## cubic yttrium oxyfluoride in F-43m, No. 216
r2SCAN meta-GGA results
energy above hull: 47 meV/atom
cohesive energy: 6.78 eV/atom
density: 5.28 g/cm³
experiment: YOF (phase not stated): density = 5.18 g/cm³

## GaIn3As4 in P-3m1, +3% shear strain between [1-100] and [0001]
v2-sregTM results
calculated band gap: 0.00 eV
experiment: unstrained In0.75Ga0.25As (alloy, F-43m): band gap = 0.57 eV (12 K, band-to-band photoluminescence peak)

## YB12/AlN(000-1) Schottky junction
r2SCAN with HSE06 band edges results
remark: this method failed its lab check
electron barrier: 1.31 eV
hole barrier: 4.29 eV

## Ag2PbNpCl8 in P-1, No. 2
r2SCAN+U results
energy above hull: 37 meV/atom
density: 4.47 g/cm³

## TlZnMoF6 in Imma
r2SCAN+U results
sizes of spin moments (with spin-orbit coupling, Mo): 1.74 μB

## Ba4BiTe2Cl in I4/mmm, No. 139
r2SCAN shifted to the HSE06 gap with spin–orbit coupling results
refractive index at 589 nm (across c): 2.78
refractive index at 589 nm (along c): 2.62

## D022 Pd3In, under uniaxial strain of +2.25% in the [110] direction
optB88-vdW results
density of states within about 0.2 eV of the Fermi level: 0.393 states/eV per atom
mean Fermi velocity: 6.626 10⁵ m/s
energy relative to the unstrained cell: 2.306 meV/atom
uniaxial stress, positive in tension: 1.801 GPa

## AuSn3P2 in I4/mmm, No. 139
r2SCAN meta-GGA results
calculated band gap with spin-orbit coupling: 0.00 eV

## Ti2Ni2Ga in P42/mnm, (001) surface, no spin
r2SCAN meta-GGA results
surface energy: 2.24 J/m2

## Sr4V3O10(101) in I4/mmm, No. 139, terminated by O over VO, O, VO, O and Sr
r2SCAN meta-GGA results
work function: 4.07 eV

## Y5Si2Sb2 in Cmce
r2SCAN+rVV10 results
states at Fermi level with spin-orbit coupling: 0.70 per eV per atom

## Mn2Sn3O8 in P6_3mc, No. 186
r2SCAN+U results
bulk modulus: 129 GPa